Computed values

With r²SCAN+U, we obtain for DyFeO$_{3}$ in Pnma (at 300 K) a lattice thermal conductivity within one 100 nm grain (a) of 3.5 W/(m K), a lattice thermal conductivity within one 100 nm grain (b) of 3.7 W/(m K) and a lattice thermal conductivity within one 100 nm grain (c) of 3.7 W/(m K). With MS2, we obtain for Sc$_{2}$C in R$\bar{3}$m a density of states within about 0.2 eV of the Fermi level of 0.439 states/eV per atom and a mean Fermi velocity of 1.561 10⁵ m/s. Calculations on the CuPd (110)–zinc blende-type BN (110) interface with r²SCAN+rVV10 with HSE06 band edges yield an electron barrier of 2.79 eV. With diffusion Monte Carlo on cohesion (with LDA's fixed nodes, against r²SCAN), we obtain for orthorhombic Sb$_{2}$O$_{3}$ in Pccn a correction by diffusion Monte Carlo to the cohesive energy of 0.01 eV per atom. With r2SCAN, we obtain for Ba$_{5}$Hg in C2/m a volume of 55.7 Å³ per atom. Calculations on β-Al$_{0.25}$In$_{0.25}$Ga$_{1.5}$O$_{3}$/β-Al$_{0.5}$In$_{0.5}$GaO$_{3}$ on β-Al$_{0.25}$In$_{0.25}$Ga$_{1.5}$O$_{3}$(010) with a dielectric-dependent hybrid with spin–orbit coupling (remark: this method failed a lab check: barrier for holes) yield a hole barrier from the first layer into the second of -0.179 eV. Calculations on interstitial Sr (Sr$_{\mathrm{i}}$) in Sr$_{2}$ZnP$_{2}$ in Cmc2$_{1}$ with r²SCAN+rVV10 with HSE06 band edges (remark: further charges may be stable) yield a transition level above valence band (+2/+1) of 1.16 eV, a transition level below conduction band (+2/+1) of 0.39 eV, a transition level above valence band (+1/0) of 1.25 eV and a transition level below conduction band (+1/0) of 0.29 eV. Calculations on RuAl$_{2}$ in Fddd with r2SCAN yield a highest polar longitudinal frequency of 423 cm-1. Calculations on La$_{2}$Ir$_{4}$AuAs$_{3}$ in P$\bar{4}$m2 with r2SCAN yield a states at the Fermi level of 0.30 per eV per atom. Calculations on a configurationally random alloy of LaV$_{0.5}$Co$_{0.5}$O$_{3}$ in Pnma with r²SCAN+U yield a formation energy of -2.97 eV per atom. Calculations on CaZnSn(0001) surface in P6$_{3}$mc (terminated by Zn over Sn) with r2SCAN yield a work function of 4.40 eV. With r2SCAN, we obtain for MgAg$_{4}$Sn in C2/m (remark: metallic, and in good metals electrons carry most of the heat) a bulk over shear modulus of 3.35, a longitudinal sound speed of 3.66 km/s, a transverse sound speed of 1.69 km/s, a mean sound speed of 1.91 km/s, a Debye temperature of 214 K and a minimum lattice thermal conductivity of 0.56 W/(m K). With r²SCAN+rVV10, we obtain for La$_{4}$Ti$_{3}$O$_{12}$ (0001) covered by hexagonal La (0001) a shortest distance across of 2.43 Å and an interface dipole of 1.42 eV. With r2SCAN, we obtain for AgGa$_{5}$Al$_{2}$ in P1 an interband ε2 (0.5 eV) of 191, an interband ε2 (0.75 eV) of 108, an interband ε2 (1 eV) of 70, an interband ε2 (1.25 eV) of 57, an interband ε2 (1.5 eV) of 48 and an interband ε2 (2 eV) of 34. Calculations on Li$_{4}$SeO$_{5}$ in C2/c with r2SCAN yield a shear modulus of 43.3 GPa, a Young's modulus of 109 GPa, a Poisson ratio of 0.26, a density of 3.23 g/cm³, a hydrostatic bulk modulus of 74.9 GPa and a universal anisotropy index of 1.5. Calculations on Ag3PdSc3O8 in C2/m with r2SCAN yield a mean Bader charge (Ag) of 0.58 e, a mean Bader charge (Pd) of 1.45 e, a mean Bader charge (Sc) of 2.09 e and a mean Bader charge (O) of -1.18 e. With r²SCAN with HSE06 band edges, we obtain for interstitial Sb in alpha-AgSbS2 in C2/c (in the growth that favours it most) (remark: further charges may be stable) a formation energy with Fermi level at valence band top (charge +2) of 0.07 eV, a formation energy with Fermi level at valence band top (charge +1) of 0.98 eV, a formation energy with Fermi level at valence band top (charge 0) of 2.14 eV and a formation energy with Fermi level at valence band top (charge -1) of 3.06 eV. Calculations on HfNb$_{2}$Ge$_{2}$ in P4/mbm with r2SCAN yield a unscreened plasma energy of free electrons of 2.61 eV, a least unscreened plasma energy over polarisations of 2.40 eV, a lowest plasmon of 19.41 eV, a sunlight absorbed by an opaque piece of 44 %, a daylight through a 10 nm film of 22 % and a width of hyperbolic range of 0.00 eV. With r²SCAN+rVV10 with HSE06 band edges, we obtain for a Cl dopant on an O site (Cl$_{\mathrm{O}}$) in C$_{6}$H$_{4}$N$_{4}$O$_{3}$Zn in P2$_{1}$/c (site 4e at 0.29 0.55 0.7) a zero phonon line (electron capture at charge 0) of 2.45 eV, a relaxation energy (electron capture at charge 0) of 1.67 eV, a mean phonon energy (electron capture at charge 0) of 43 meV, a classical barrier to nonradiative capture (electron capture at charge 0) of 0.09 eV, an emission peak if radiative (electron capture at charge 0) of 0.79 eV and an emission width at 300 K (electron capture at charge 0) of 0.76 eV. With MACE-MPA-0 (machine-learned potential), we obtain for BaCuSn in P6$_{3}$/mmc a shear modulus (Hill average) of 14.24 GPa, a Young's modulus (Hill average) of 37.59 GPa, an elastic constant C11 of 55.88 GPa, an elastic constant C12 of 37.51 GPa, an elastic constant C13 of 19.67 GPa and an elastic constant C33 of 51.22 GPa. With r2SCAN, we obtain for ScMg$_{2}$Au in P4mm an absorption of a small sphere in water (400 to 700 nm) of 18 μm²/μm³ and an absorption of a small sphere in water (700 to 1350 nm) of 4.6 μm²/μm³. Calculations on ZnBeTe$_{2}$ in P$\bar{4}$m2 with r²SCAN+rVV10 yield a bulk over shear modulus of 1.75, a longitudinal sound speed of 4.28 km/s, a transverse sound speed of 2.43 km/s, a mean sound speed of 2.71 km/s, a Debye temperature of 275 K and a minimum lattice thermal conductivity of 0.59 W/(m K). With r²SCAN shifted to the HSE06 gap, we obtain for Na$_{4}$Sc$_{3}$AlS$_{8}$ in R$\bar{3}$m a calculated onset above band gap of 0.43 eV, an onset of direct absorption at 10 per μm of 3.55 eV, a direct absorption at 589 nm of 0.00 per μm and an efficiency of an ideal solar cell 0.5 μm thick by direct absorption of 6.9 %. Experiment gives unstrained MgTe (F-43m) a band gap of 3.5 eV (quoted in the Experimental column of Table 1). With DSH, we obtain for B3 MgTe (-0.8% biaxial strain in the (001) plane) a calculated band gap of 3.74 eV.